DFT results

According to DFT-r2SCAN, YThPd₂ (space group Amm2, orthorhombic) has a distance to the convex hull of 0.0 meV/atom, a cohesive energy per atom of 5.43 eV/atom, an electronic DOS g(EF) of 0.88 per eV per atom, a bare electronic specific heat coefficient γ of 8.32 mJ/(mol K²), a calculated density of 9.46 g/cm³ and a ΔEf with SOC of -0.871 eV/atom.

According to DFT-r2SCAN, Ba₂AgO₂Cl₂ (space group I4/mmm, tetragonal) has a distance to the convex hull of 0.0 meV/atom, a cohesive energy per atom of 4.41 eV/atom, an electronic DOS g(EF) of 0.10 per eV per atom, a bare electronic specific heat coefficient γ of 1.61 mJ/(mol K²) and a calculated density of 5.37 g/cm³.

According to DFT-r2SCAN, FeZn13 has a volumetric change from elements to compound of -1.12 %, a formation energy (E_form) of -12.7 kJ/mol and an energy relative to competing phases of -12.7 kJ/mol.

At the DFT-r2SCAN level, Ca₂Ag₃Zn₄In (space group P4̄m2, tetragonal) shows a distance to the convex hull of 74 meV/atom, a cohesive energy per atom of 2.33 eV/atom, an electronic DOS g(EF) of 0.48 per eV per atom, a bare electronic specific heat coefficient γ of 11.2 mJ/(mol K²) and a calculated density of 6.26 g/cm³.

According to PBEsol+DMFT, TiAl3-type VPd₃(100) (7.6 Å film) (remark: not the ground state) has an electronic specific heat coefficient Cel/T of 29.544 mJ/(mol K²).

At the DFT-r2SCAN level, BaSm₂ZnO₅ (space group Pnma, orthorhombic) shows an isochoric heat capacity CV at T = 50 K of 43.2 J/(mol K), an isochoric heat capacity CV at T = 100 K of 98.1 J/(mol K), an isochoric heat capacity CV at T = 200 K of 163.8 J/(mol K), an isochoric heat capacity CV at T = 298 K of 190.8 J/(mol K), an isochoric heat capacity CV at T = 600 K of 215.1 J/(mol K) and an isochoric heat capacity CV at T = 1000 K of 220.5 J/(mol K).

At the DFT-r2SCAN level, NiPd₆Cu (space group C2/m, monoclinic) shows a distance to the convex hull of 23 meV/atom, a cohesive energy per atom of 4.16 eV/atom, an electronic DOS g(EF) of 1.03 per eV per atom, a bare electronic specific heat coefficient γ of 19.36 mJ/(mol K²) and a calculated density of 11.16 g/cm³.

At the DFT-r2SCAN level, Mg₄Zn₂Ga (space group R3̄m, rhombohedral) shows a distance to the convex hull of 111 meV/atom, a cohesive energy per atom of 1.83 eV/atom, an electronic DOS g(EF) of 0.38 per eV per atom, a bare electronic specific heat coefficient γ of 6.23 mJ/(mol K²) and a calculated density of 3.60 g/cm³.

Experimentally, YbCdSn (P-62m) has a Sommerfeld coefficient of 27.99 mJ/(mol K²) (from 4 to 7 K, from the heat capacity, on single crystals). At the DFT-r2SCAN level, YbCdSn (space group P6̄2m, hexagonal) shows a distance to the convex hull of 0.0 meV/atom, a cohesive energy per atom of 2.69 eV/atom, an electronic DOS g(EF) of 0.17 per eV per atom, a bare electronic specific heat coefficient γ of 1.23 mJ/(mol K²), a calculated density of 8.70 g/cm³ and a ΔEf with SOC of -0.563 eV/atom.

At the DFT-r2SCAN level, SmPu₂O₆ (space group P3̄m1, trigonal) (remark: 4f levels left out) shows an electronic DOS g(EF) of 0.32 per eV per atom, a bare electronic specific heat coefficient γ of 6.75 mJ/(mol K²), a calculated density of 10.36 g/cm³, a total mag. moment w/o 4f contribution of 7 μB per formula unit and a N(EF) with SOC of 0.36 per eV per atom.

According to r2SCAN+rVV10, AgIn2AsSe2 (space group I-4m2) has a vibrational entropy S_vib at T = 50 K of 52.2 J/(mol K), a vibrational entropy S_vib at T = 100 K of 112.2 J/(mol K), a vibrational entropy S_vib at T = 200 K of 199.2 J/(mol K), a vibrational entropy S_vib at T = 298 K of 255.0 J/(mol K), a vibrational entropy S_vib at T = 600 K of 357.6 J/(mol K) and a vibrational entropy S_vib at T = 1000 K of 433.2 J/(mol K).

At the PBEsol+DMFT level, SrPdNiGa5 (space group Imm2) shows an electronic specific heat coefficient Cel/T of 5.400 mJ/(mol K²).

At the DFT-r2SCAN level, Nb₂CoB₂ (space group Cmmm, orthorhombic) shows a distance to the convex hull of 18 meV/atom, a cohesive energy per atom of 6.66 eV/atom, an electronic DOS g(EF) of 0.31 per eV per atom, a bare electronic specific heat coefficient γ of 3.65 mJ/(mol K²) and a calculated density of 7.75 g/cm³.

At the PBEsol+DMFT level, Ru3Pt2Ag (space group Cm) shows an electronic specific heat coefficient Cel/T of 19.140 mJ/(mol K²).

According to DFT-r2SCAN, HfRuIrAl (space group F4̄3m, cubic) has a vibrational entropy S_vib at T = 50 K of 7.2 J/(mol K), a vibrational entropy S_vib at T = 100 K of 32.8 J/(mol K), a vibrational entropy S_vib at T = 200 K of 82.4 J/(mol K), a vibrational entropy S_vib at T = 298 K of 117.6 J/(mol K), a vibrational entropy S_vib at T = 600 K of 184.4 J/(mol K) and a vibrational entropy S_vib at T = 1000 K of 234.8 J/(mol K).

At the DFT-r2SCAN level, NiGeAs (space group Pmn21) shows a distance to the convex hull of 37 meV/atom, a cohesive energy per atom of 3.99 eV/atom, an electronic DOS g(EF) of 0.18 per eV per atom, a bare electronic specific heat coefficient γ of 1.26 mJ/(mol K²) and a calculated density of 7.30 g/cm³.